Calculated properties

PBE+D3 gives HfGeO4 (space group I41/a) an isotropic shear modulus of 93.2 GPa, an isotropic modulus of elasticity E of 245 GPa, a Poisson coefficient ν in the isotropic approximation of 0.314, an elastic tensor component C11 of 409 GPa, an elastic tensor component C12 of 168 GPa and an elastic tensor component C13 of 132 GPa. HSE06 + SOC gives valence-band holes in Li₃RhH₄ (space group Cmcm) a Seebeck coefficient at 900 K and a carrier concentration of 1e+18 cm⁻³ of 406 uV/K, a Seebeck coefficient at 900 K and a carrier concentration of 1e+19 cm⁻³ of 549 uV/K, a Seebeck coefficient at 900 K and a carrier concentration of 1e+20 cm⁻³ of 357 uV/K and a Seebeck coefficient at 900 K and a carrier concentration of 1e+21 cm⁻³ of 152 uV/K. r2SCAN+U gives AgNiP₄O₁₂ (space group C2/c) a second-order elastic constant C44 of 54.1 GPa, a second-order elastic constant C55 of 31.5 GPa, a second-order elastic constant C66 of 29.2 GPa, a second-order elastic constant C15 of 0.4 GPa, a second-order elastic constant C25 of -8.4 GPa and a second-order elastic constant C35 of -11.3 GPa. r²SCAN predicts that Y₃Rh₂Si₄ (space group C2/m) has a second-order elastic constant C11 of 166 GPa, a second-order elastic constant C12 of 92.4 GPa, a second-order elastic constant C13 of 62.3 GPa, a second-order elastic constant C22 of 212 GPa, a second-order elastic constant C23 of 62.4 GPa and a second-order elastic constant C33 of 239 GPa. r2SCAN+rVV10 predicts that AgHgAsF₆ (space group P312) has a magnetic moment per atom of 0.00 μB per atom. r2SCAN+D3(BJ) predicts that Ti5Sn (space group Cmmm) has a computed bandgap of 0.00 eV. rVV10 gives CoC₄N₂H₄F₂ (space group Cmmm) (remark: not the ground state) a mass density of 2.357 g/cm³, an avg. NN distance rNN of 1.356 angstrom, a unit-cell parameter a of 6.958 angstrom, a b of 11.34 angstrom, a unit-cell parameter c of 3.162 angstrom and an average F-site bond length (2 nearest neighbors) of 2.086 angstrom. r²SCAN predicts that the (001) face of Zr₂Zn (space group I4/mmm) (terminated by Zr over Zn) has an average surface stress (fxx + fyy)/2 (positive in tension) of 2.4 N/m. HSE gives Zn on S's site in MgZn4S5 (space group P3m1) (site 1b at 1/3 2/3 0.82) a (2+/+) thermodynamic transition level above the valence band edge of 1.82 eV, a (2+/+) thermodynamic transition level below the conduction band edge of 1.63 eV, a (+/0) thermodynamic transition level above the valence band edge of 2.11 eV, a donor ionization energy (+/0) of 1.34 eV, an acceptor ionization energy (0/-) of 3.02 eV and a (0/-) thermodynamic transition level below the conduction band edge of 0.43 eV. r²SCAN predicts that the 193Ir Mössbauer spectrum of La6Ir4Pd (space group I-42m) has an Ir isomer shift relative to Ir metal of 2.59 mm/s. r²SCAN predicts that an isolated P solute atom in A15 Cr₃Ge (remark: it replaces Ge) has a ΔH_sol at saturation of 0.64 eV and a solute misfit volume of -10.3 Å³ per solute atom. HSE06 + SOC gives holes in Sb4Se3 (space group R-3m) a Seebeck coefficient at 900 K and a carrier concentration of 1e+18 cm⁻³ of 12 uV/K, a Seebeck coefficient at 900 K and a carrier concentration of 1e+19 cm⁻³ of 13 uV/K, a Seebeck coefficient at 900 K and a carrier concentration of 1e+20 cm⁻³ of 15 uV/K and a Seebeck coefficient at 900 K and a carrier concentration of 1e+21 cm⁻³ of 5 uV/K. r2SCAN+rVV10 shifted to the HSE06 gap predicts that RbK₅O₂Cl₂ (space group Amm2) has a computed E_onset − Eg of 0.10 eV, an absorption threshold for vertical transitions at α = 10 μm⁻¹ of 5.18 eV, an α at 589 nm (direct transitions only) of 0.00 per μm and a maximum theoretical PV efficiency for a 0.5-micrometer-thick absorber (direct absorption only) of 13.2 %. optB88-vdW predicts that the (0001) face of TaRh₃ (space group P6₃/mmc) (6.6 Å thick film) has a computed bandgap of 0.00 eV. r²SCAN gives Sc₃NbCo₈ (space group R3m) a Co–Co nearest-neighbor distance of 2.40 angstrom, a nearest-neighbour Nb–Co distance of 2.81 angstrom and a nearest-neighbour Sc–Co distance of 2.81 angstrom. r²SCAN gives KAgHfSeS₂ (space group P2₁/m) a hull distance of 9 meV per atom, a cohesive energy Ec of 4.44 eV per atom, a mass density of 5.38 g/cm³ and a ΔHf (incl. SOC) of -1.348 eV per atom. r2SCAN+rVV10 with HSE06 band edges gives Cl on O's site in PdSeO3 (space group C2/m) (site 4i at 0.11 0 0.87) (remark: further charges may be stable) an emission linewidth at room temperature for hole capture by the 0 charge state of 0.32 eV. When ZrMo2 (Fd-3m) is measured, the formation enthalpy is -17.4 kJ/mol (powder, high-temperature direct synthesis calorimetry). optB86b-vdW predicts that C15 ZrMo₂ has a formation energy from the elements of -0.13 eV per atom. r²SCAN gives FePd4Zn (space group P4/mmm) a second-order elastic constant C11 of 225 GPa, a second-order elastic constant C12 of 122 GPa, a second-order elastic constant C13 of 159 GPa, a second-order elastic constant C33 of 199 GPa, a second-order elastic constant C44 of 86.8 GPa and a second-order elastic constant C66 of 61.3 GPa. r²SCAN gives Sr₂Pd₆P (space group C2/m) a g(EF) of 0.46 per eV per atom. r²SCAN gives Ca₂Rh₅SnB₂ (space group P4/mbm) a second-order elastic constant C11 of 236 GPa, a second-order elastic constant C12 of 147 GPa, a second-order elastic constant C13 of 101 GPa, a second-order elastic constant C33 of 310 GPa, a second-order elastic constant C44 of 76.1 GPa and a second-order elastic constant C66 of 71.6 GPa. HISS predicts that MnSe (space group P63/mmc) (spins up-down-up-down) (remark: doubtful: the result may owe much to the strain of another method's geometry) has an energy difference ΔE with respect to the FM-initialised solution of -241.4 meV per Mn atom. GW (G0W0 from r2SCAN) predicts that ScGa₃N₄ (space group Cm) has a computed bandgap of 3.50 eV. MN15-L predicts that 2H-BaNiO3 (space group P63/mmc) (+2% biaxial strain in the (0001) plane) (remark: doubtful) has a hole eff. mass (directional harmonic avg.) of 2.599 mₑ.